DFT results

Q: What does G0W0@HSE06 give for M'-YTaO4 [P2/c] (on the r2SCAN structure)?
A: The calculated band-gap energy is 6.68 eV.
Experimentally, YTaO4 (P2/c) has an optical gap of 5.1 eV (at an unstated temperature, from absorption and luminescence, on a powder).